DFT results

compound & symmetry & observed & method & result \\
\hline
Ni2S & C2/c & - & r²SCAN & E$_{hull}$ 98 meV atom⁻¹; cohesive energy (E$_{coh}$) 4.35 eV atom⁻¹; density of states at the Fermi energy 0.60 per eV per atom; γ$_{bare}$ 4.23 mJ/(mol K²); calculated density 6.41 g cm⁻³ \\
ErZn$_{12}$ & I4/mmm, No. 139 & - & r²SCAN & E$_{hull}$ 0.0 meV atom⁻¹; density of states at the Fermi energy 0.18 per eV per atom; γ$_{bare}$ 5.5 mJ/(mol K²); calculated density 8.12 g cm⁻³ \\
BaCu$_2$Al$_5$ & Immm, No. 71 & - & r²SCAN & E$_{hull}$ 0.0 meV atom⁻¹; cohesive energy (E$_{coh}$) 3.77 eV atom⁻¹; density of states at the Fermi energy 0.24 per eV per atom; γ$_{bare}$ 4.56 mJ/(mol K²); calculated density 4.43 g cm⁻³ \\
SrLaAu$_3$ & Cmcm, No. 63 & - & r²SCAN & E$_{hull}$ 13 meV atom⁻¹; cohesive energy (E$_{coh}$) 4.05 eV atom⁻¹; density of states at the Fermi energy 0.49 per eV per atom; γ$_{bare}$ 5.75 mJ/(mol K²); calculated density 10.1 g cm⁻³; formation energy E$_f$ calculated with spin–orbit coupling (SOC) -0.852 eV atom⁻¹ \\
W$_2$Mo & Cmcm, No. 63 & - & PBEsol+DMFT & γ$_{el}$ 3.639 mJ/(mol K²) \\
BaNi4Sn12 & Im-3 & - & r²SCAN & E$_{hull}$ 43 meV atom⁻¹; cohesive energy (E$_{coh}$) 3.69 eV atom⁻¹; density of states at the Fermi energy 0.45 per eV per atom; γ$_{bare}$ 18.2 mJ/(mol K²); calculated density 7.52 g cm⁻³; formation energy E$_f$ calculated with spin–orbit coupling (SOC) -0.177 eV atom⁻¹ \\
MgIr$_2$Sn & Fm-3m, No. 225 & - & r²SCAN & E$_{hull}$ 18 meV atom⁻¹; cohesive energy (E$_{coh}$) 5.17 eV atom⁻¹; density of states at the Fermi energy 0.41 per eV per atom; γ$_{bare}$ 3.88 mJ/(mol K²); calculated density 13.96 g cm⁻³; formation energy E$_f$ calculated with spin–orbit coupling (SOC) -0.336 eV atom⁻¹ \\
Ni$_{4}$NdB & P6/mmm & - & r²SCAN & E$_{hull}$ 0.0 meV atom⁻¹; density of states at the Fermi energy 0.37 per eV per atom; γ$_{bare}$ 5.28 mJ/(mol K²); calculated density 8.55 g cm⁻³ \\
Ga2O3 & P63/mmc & Ga2O3 (C2/m): standard entropy 20.23 cal/(mol K) (298 K) & r²SCAN & phonon contribution to the entropy (T = 50 K) 4.0 J/(mol K); phonon contribution to the entropy (T = 100 K) 19.0 J/(mol K); phonon contribution to the entropy (T = 200 K) 56.5 J/(mol K); phonon contribution to the entropy (T = 298 K) 89.5 J/(mol K); phonon contribution to the entropy (T = 600 K) 163.5 J/(mol K); phonon contribution to the entropy (T = 1000 K) 223.5 J/(mol K) \\
rutile tin dioxide (SnO2) & P4$_2$/mnm, No. 136 & heat capacity 52.59 J/(mol K) (298.15 K, evaluated compilation) & r²SCAN, harmonic, at constant volume & harmonic vibrational heat capacity at 298 K calculated with r2SCAN 55.2 J/(mol K) \\
LaFe$_2$Si$_2$ & I4/mmm, No. 139 & - & PBEsol+DMFT & γ$_{el}$ 9.900 mJ/(mol K²) \\
Ti$_2$HfIr$_2$CoAl$_2$ & P-4m2, No. 115 & - & PBEsol+DMFT & γ$_{el}$ 15.744 mJ/(mol K²) \\